DFT results

Calculations on PtSe2 in P-3m1 with OFR2 (remark: the same as without the splitting, since it is a metal in OFR2) yield a highest phonon at Γ with LO-TO splitting of 224 cm⁻¹.
Calculations on Mg2 Ti1 in P6/mmm, hexagonal with BEEF-vdW yield a density of states within about 0.2 eV of the Fermi level of 1.357 states/eV per atom, a mean Fermi velocity of 2.167 10⁵ m/s, a shear modulus (Hill average) of 30.09 GPa, a Young's modulus (Hill average) of 76.78 GPa, an elastic constant C11 of 115.3 GPa and an elastic constant C12 of 35.28 GPa.
With r2SCAN+rVV10, we obtain for C8H18ClLiN2O4 in Fdd2, orthorhombic an energy above hull of 123 meV/atom, a cohesive energy of 4.27 eV/atom and a density of 1.33 g/cm³.
With r2SCAN+rVV10, we obtain for amorphous Zn-Sn-Ga-O (cation ratio Zn:Sn:Ga = 50:38:12) (remark: a learned potential made the glass; this method failed its lab check; its conductivities tend to be low) a Allen-Feldman thermal conductivity at 300 K of 0.839 W/(m K) and a thermal diffusivity at 300 K of 0.318 mm²/s.
Calculations on wurtzite ZnO in P63mc (+0.5% uniaxial strain along [1-100]) with HISS yield a volume of 11.7 Å³ per atom. Measurements on unstrained ZnO (P63mc) find a volume of 11.90 Å³/atom (298 K, diffraction).
With r²SCAN, we obtain for Cu1 Sn1 Sr1 in P-6m2, hexagonal an energy of formation of -0.45 eV per atom.
With r2SCAN with spin–orbit coupling, we obtain for CrRuZn in I4mm a magnetic anisotropy energy of 0.15 meV per magnetic atom.
Calculations on Ag9 Al2 Mg1 in P4/mmm, tetragonal with r²SCAN yield an interband ε2 (0.5 eV) of 72, an interband ε2 (0.75 eV) of 28, an interband ε2 (1 eV) of 11, an interband ε2 (1.25 eV) of 5.2, an interband ε2 (1.5 eV) of 4.2 and an interband ε2 (2 eV) of 6.2.
Calculations on Bi2 O6 Sn1 Zn1 in P2_1/c, monoclinic with r2SCAN shifted to the HSE06 gap with spin–orbit coupling yield a refractive index at long wavelengths of 2.42, an electronic permittivity of 5.86, a refractive index at 589 nm of 2.55, a birefringence at long wavelengths of 0.052, a birefringence at 589 nm of 0.060 and a Abbe number of 15.
With HSE06, we obtain for Cu3 P2 Y1 in P-3m1, trigonal a volume of 15.1 Å³ per atom.
With r2SCAN+rVV10, we obtain for MnPd(101) on a Si2N2O(100) substrate, fit 2 a shortest distance across of 1.93 Å.
With GGA-PBEsol, we obtain for foordite tin niobate (-1.5% equibiaxial strain in (001)) a static permittivity of 68.5.